DFT results

When RuCo2CuAl4 (I4/mmm) (-0.75% biaxial strain parallel to (001)) is calculated with DFT (PBEsol), the volume is 12.1 Å^3/atom. When Nb6Cr2Sn (Imm2) (+1.5% biaxial strain parallel to (001)) is calculated with PET-MAD-S 1.6 (machine-learned potential), the volume is 17.2 Å^3/atom. When CaMgFeTe3 (P4mm) is calculated with r2SCAN meta-GGA, the volume is 28.7 Å^3/atom. We ran r2SCAN meta-GGA on YMn4Al8 (I4/mmm) and found that its volume is 15.5 Å^3/atom. When Ca6SnO8 (Fm-3m) is calculated with HSE06 hybrid DFT, the volume is 14.4 Å^3/atom. We ran r2SCAN meta-GGA on niobium(IV) oxide (I4_1/a) and found that its volume is 11.7 Å^3/atom. When CdPb4S4Se (R3m) is calculated with r2SCAN meta-GGA, the volume is 25.9 Å^3/atom. We ran DFT-LDA on Zn5HgSe3Te3 (P3m1) (1 GPa) and found that its volume is 24.9 Å^3/atom. When C28H34N4O2 (P-1) is calculated with r2SCAN+rVV10, the volume is 8.2 Å^3/atom. We ran r2SCAN meta-GGA on La3WO6(BO3) (P6_3) and found that its volume is 13.6 Å^3/atom. In the lab, it shows a volume of 13.25 Å³/atom (diffraction). When CsCl-type TiRu is calculated with DFT (PBEsol), the volume is 14.1 Å^3/atom. Experimentally, TiRu (Pm-3m) has a volume of 14.47 Å³/atom (diffraction). We ran r2SCAN meta-GGA on BaSnTe2 (P4/mmm) and found that its volume is 38.8 Å^3/atom. When CaYAu2Ga4 (Amm2) is calculated with r2SCAN+SOC, the volume is 19.1 Å^3/atom. We ran r2SCAN meta-GGA on Al2SiS (I-42d) and found that its volume is 21.6 Å^3/atom. We ran DFT (PBEsol) on Ag4Sn (R-3m) and found that its volume is 18.3 Å^3/atom. We ran rev-vdW-DF2 on LiSn (Cmcm) and found that its volume is 21.9 Å^3/atom. When LiSn (P2/m) is measured, the volume is 20.53 Å³/atom (diffraction). When P2Te5 (C2/m) is calculated with rVV10, the volume is 30.9 Å^3/atom. When PdAuIn2 (P-3m1) (-3% biaxial strain parallel to (0001)) is calculated with PET-OMat-S (machine-learned potential), the volume is 21.6 Å^3/atom. We ran vdW-DF-cx on Ba2CuTeO6 (C2/m) and found that its volume is 14.1 Å^3/atom. As measured, Ba2CuTeO6 (I4/m) has a volume of 13.50 Å³/atom (diffraction). When NaBrF2 (R-3m) is calculated with WC, the volume is 18.8 Å^3/atom. We ran DFT (PBEsol) on LuLi2GaS4 (I-4) and found that its volume is 21.8 Å^3/atom. We ran EAM (force field) on Fe2Pt3 (I4/mmm) and found that its volume is 13.2 Å^3/atom. When HgMnF6 (R-3) is calculated with r2SCAN+U, the volume is 13.3 Å^3/atom. When ordered NiIn0.5Al0.5 (P4/mmm) is calculated with r2SCAN meta-GGA, the volume is 13.4 Å^3/atom.